Simulation summary

compound & space group & system & theory & remark & calculated bandgap energy [eV] & experiment \\
\hline
SrMgSnS$_4$ & Ama2 & - & HSE06 hybrid DFT & - & 3.6 & - \\
CsCl-type RuSi & Pm-3m & +1.5% biaxial strain in the (110) plane & r2SCAN meta-GGA & - & 0.0 & unstrained RuSi (P213): band gap 0.31 eV (activated resistivity) \\
BeCN2 & I-4m2 & - & HSE06 hybrid DFT & - & 5.0 & - \\
Rb$_4$S$_3$ & Pmmm & - & r2SCAN+rVV10 & - & 1.8 & - \\
ScInN$_2$ & R$\bar{3}$m & -1.2% biaxial strain in the (10-10) plane & DFT (PBE) & - & 1.9 & - \\
LiTlO2 & I41/amd & on the lattice of LiScO2 & rev-vdW-DF2 & - & 0.0 & - \\
InAl2P3 & Imm2 & on the lattice of GaAl2P3 & SCAN & - & 1.7 & - \\
antifluorite Rb$_2$S & - & - & DFT-LDA & - & 1.9 & - \\
NaNH2 & P4222 & - & r2SCAN meta-GGA & - & 2.5 & - \\
BaCaF$_4$ & R$\bar{3}$m & - & PBE0@PBE & - & 9.4 & - \\
Ga2Se3 & C2221 & - & an optimally tuned hybrid with spin-orbit coupling & - & 2.1 & Ga2Se3 (phase not stated): band gap 1.9 eV \\
cubic BaZrO$_3$ & Pm$\bar{3}$m & - & GW (G0W0 from r2SCAN) & - & 5.2 & band gap 5.3 eV (cubic perovskite) \\
ZrPtS$_4$ & C2/m & -1.6% uniaxial strain along [001] & rVV10 & - & 0.4 & - \\
CsNbWO6 & Cc & - & DD-r2SCANH with spin-orbit coupling & - & 5.0 & CsNbWO6 (alloy, Fd-3m): band gap 3.5 eV (diffuse reflectance) \\
yellow-phase RbSnI$_3$ & Pnma & - & HSE06 hybrid DFT & - & 1.3 & - \\
MgSc$_2$C$_2$ & P$\bar{6}$m2 & -0.5% biaxial strain in the (0001) plane & HSE06 hybrid DFT & - & 0.6 & - \\
Re$_3$MoO$_{12}$ & I4mm & at 6 GPa & vdW-DF-cx & - & 0.0 & - \\
NaSrSb & P$\bar{6}$2m & - & HSE06 hybrid DFT & - & 1.6 & - \\
Cs$_2$ReBr$_6$ & Fm$\bar{3}$m & - & r2SCAN+rVV10 & - & 1.7 & - \\
alpha-GeTe & R3m & at 4.5 GPa & GW (G0W0 from PBEsol) & doubtful: the gap is so narrow that the bands may be crossed or inverted & 0.1 & GeTe (distorted rock salt, R3m) at ambient pressure: band gap 0.6 eV \\
CsHgSb & P-6m2 & - & HSE06 hybrid DFT & - & 0.0 & - \\
RbAgS & P6$_3$/mmc & - & HSE06 hybrid DFT & - & 1.4 & - \\
CsAuClF$_2$ & C2/m & - & HSE06 hybrid DFT & - & 2.8 & - \\
K$_2$S$_2$O$_7$ & Imm2 & - & HSE06 hybrid DFT & - & 6.9 & - \\
NaTaO$_3$ & R$\bar{3}$ & - & DD-r2SCANH with spin-orbit coupling & - & 7.8 & NaTaO3 (perovskite, Pnma): band gap 4.0 eV (approximate) \\
calcite (CaCO$_3$) & - & +1.6% biaxial strain in the (0001) plane & HSE06@PBE & - & 7.3 & - \\
BaTe & Fm$\bar{3}$m & on the lattice of PbTe & DFT (PBEsol) & - & 0.7 & - \\
Ca$_4$BiBr$_5$ & C2/m & - & DD-r2SCANH with spin-orbit coupling & - & 2.4 & - \\
Cs$_2$Hg$_3$S$_4$ & Ibam & - & HSE06 hybrid DFT & - & 2.9 & optical gap 2.8 eV (roughly, at an unstated temperature) \\
Pb$_3$V$_4$O$_{13}$ & P3 & - & HSE06 hybrid DFT & - & 3.3 & - \\
Cs$_2$ZrSeCl$_4$ & Immm & - & HSE06 hybrid DFT & - & 2.9 & - \\
PbSe & R3 & - & r2SCAN+rVV10 & - & 0.8 & PbSe (phase not stated): band gap 0.26 eV (direct, at L point) \\